{"formula": "NaTl-type LiZn", "xc": "PBEsol", "remark": "without LO-TO splitting", "highest phonon wavenumber at q = 0 (without LO–TO splitting) [cm⁻¹]": 412}
{"formula": "zinc-blende Sn0.5Ge0.5", "case": "-1.6% (001) biaxial strain", "xc": "GFN1-xTB (tight binding)", "cell volume per atom [A^3/atom]": 27.9}
{"formula": "NaLa5Ti5O18", "sg": "R3, No. 146", "case": "(11-20) surface", "xc": "r2SCAN", "surface formation energy [J/m^2]": 1.21}
{"formula": "ZnTe grown at 800 °C (anion share 0.9) with Li at a doping level of 10^19.1 cm⁻³", "xc": "VASP (PBEsol)", "log10 p (cm^-3)": 19.22, "acceptor ionization energy E_A [eV]": 0.0447, "decimal logarithm of the compensation charge density in cm⁻³": 16.07, "dopant chemical potential relative to saturation [eV]": -0.487}
{"formula": "hcp Zr", "case": "at 2 gigapascals", "expt.": "Zr (P63/mmc) at ambient pressure: resistivity = 41 μΩ cm (293 K, soft)", "xc": "PBEsol", "resistivity ρ at 300 K [μΩ-cm]": 49.2}
{"formula": "Sr5Sb3", "sg": "P63/mcm", "xc": "PBE", "net magnetic moment μ [μB per atom]": 0.11}
{"formula": "AcAlGe2", "sg": "P-3m1, No. 164", "xc": "PBEsol", "ρ(300 K) for 8 nm × 8 nm wire [μΩ-cm]": 55.8}
{"formula": "Fe2Co2PtNi", "sg": "P4/mmm, No. 123", "case": "(110) surface, film 4.1 angstroms in thickness", "xc": "PBEsol", "work function [eV]": 4.82}
{"formula": "Sn2Ge3SiN8", "sg": "C2, No. 5", "case": "+1.2% (001) biaxial strain", "xc": "PBE", "cell volume per atom [A^3/atom]": 12.7}
{"formula": "MoPt3", "sg": "P63/mmc", "xc": "PBE", "ρ [g/cm^3]": 18.19, "energy above the convex hull of competing phases [meV atom⁻¹]": 67, "cohesive energy of the solid [eV/atom]": 5.97, "D(E_F) [per eV per atom]": 0.76}
{"formula": "Mg3NiO4", "sg": "I4/mmm, No. 139", "xc": "r²SCAN+U", "cell volume per atom [A^3/atom]": 9.3}
{"formula": "Li2Cu5S5", "sg": "R3m", "case": "no spin", "xc": "r2SCAN", "ρ [g/cm^3]": 4.35, "cohesive energy of the solid [eV/atom]": 3.69, "D(E_F) [per eV per atom]": 0.631}
{"formula": "GaPO4", "sg": "P1, No. 1", "expt.": "GaPO4 (P3121): band gap = 7.1 eV", "xc": "r2SCAN", "calculated minimum direct energy gap [eV]": 5.44}
{"formula": "Na4Al3Si3O12Cl", "sg": "P-43n", "expt.": "static permittivity = 6.8 (sodalite)", "xc": "r²SCAN+rVV10", "static k value": 4.8}
{"formula": "Bi2Se2S", "sg": "Cmc21, No. 36", "xc": "the learned potential PET-MAD, at its own relaxed structure and not DFT's", "MLFF-relaxed volume [A^3/atom]": 32.00, "MLIP formation energy of the MLIP-relaxed structure [eV/atom]": -0.329, "energy above hull after MLIP-only relaxation [meV atom⁻¹]": 106}
{"formula": "Cs2InGaSe4", "sg": "C2/m, No. 12", "xc": "r²SCAN+rVV10", "cell volume per atom [A^3/atom]": 32.8}
{"formula": "SrCaGa3Al", "sg": "P3m1", "xc": "r2SCAN", "ρ [g/cm^3]": 4.36, "energy above the convex hull of competing phases [meV atom⁻¹]": 35, "cohesive energy of the solid [eV/atom]": 3.17, "D(E_F) [per eV per atom]": 0.20}
{"formula": "Ge2Y2Te5", "sg": "P-3m1, No. 164", "case": "+1.5% (0001) biaxial strain", "xc": "rev-vdW-DF2", "unit-cell parameter a [Å]": 4.360, "c-axis length [Å]": 17.23, "ρ [g/cm^3]": 5.626, "⟨d_NN⟩ [Å]": 3.005, "shortest Ge–X distance (X in the first shell) [Å]": 3.015, "d_max from Ge to its first coordination shell [Å]": 3.046}
{"formula": "ordered GdMg0.5Zn0.5", "sg": "Fm-3m, No. 225", "xc": "PBE", "largest atomic magnetic moment [Bohr magnetons]": 7.16, "μ_0M_s [T]": 1.71, "magnitude of the spin polarisation of the Fermi-level density of states [%]": 3, "ferromagnetic stabilization energy relative to the lowest competing magnetic order [meV per magnetic atom]": 11}
{"formula": "cubic BAs", "case": "at 16 gigapascals", "expt.": "BAs (cubic, F-43m) at ambient pressure: bulk modulus = 142 GPa (single crystal)", "xc": "PBEsol", "compression modulus [GPa]": 203}
{"formula": "HgZn4Te5", "sg": "Imm2", "xc": "HSE06", "calculated minimum direct energy gap [eV]": 1.64}
{"formula": "berndtite (SnS2)", "sg": "P-3m1, No. 164", "expt.": "band gap = 2.34 eV (indirect absorption edge at 5-300 K)", "xc": "GW (G0W0@PBE)", "calculated band gap [eV]": 1.93}
{"formula": "NaSrLaBr6", "sg": "P3, No. 143", "xc": "r2SCAN", "net magnetic moment μ [μB per atom]": 0.00}
{"formula": "α-Mg3Sb2", "case": "at 2 gigapascals", "xc": "PBE0@PBE", "calculated direct band gap [eV]": 2.413}
{"formula": "ordered Hg0.75Cd0.25", "sg": "P63/mmc, No. 194", "xc": "r²SCAN+rVV10", "ρ [g/cm^3]": 12.86, "cohesive energy of the solid [eV/atom]": 0.87, "D(E_F) [per eV per atom]": 0.36}
{"formula": "Tb(OH)3", "sg": "P63/m, No. 176", "xc": "r2SCAN", "formation energy from the elements [eV/atom]": -1.99}
{"formula": "Zr3IrTe3", "sg": "P63/m", "xc": "a learned potential, quasi-harmonic to first order, on a structure that the potential relaxed and DFT didn't", "thermal expansion coefficient along the c axis at room temperature from a machine-learned potential [ppm/K]": 15.0}
{"formula": "Ag2CdSnSe4", "sg": "Pmn21, No. 31", "xc": "HSE06", "calculated band gap [eV]": 0.80}
{"formula": "InS", "case": "sheet, two layers, parallel, S over In", "xc": "SevenNet-0+D3(BJ) (machine-learned potential)", "interlayer binding energy of the bilayer [J/m^2]": 0.293}
{"formula": "LaFeO3", "sg": "P31c, No. 159", "expt.": "LaFeO3 (orthorhombic perovskite, Pbnm setting, Pnma): density = 6.656 g/cm³ (X-ray density)", "xc": "r²SCAN+U", "ρ [g/cm^3]": 6.32}
{"formula": "LuAuO2", "sg": "R-3m, No. 166", "xc": "r2SCAN", "formation energy from the elements [eV/atom]": -2.40}
{"formula": "Ba2HfZrO6", "sg": "Fm-3m, No. 225", "xc": "PBE", "formation energy from the elements [eV/atom]": -3.30}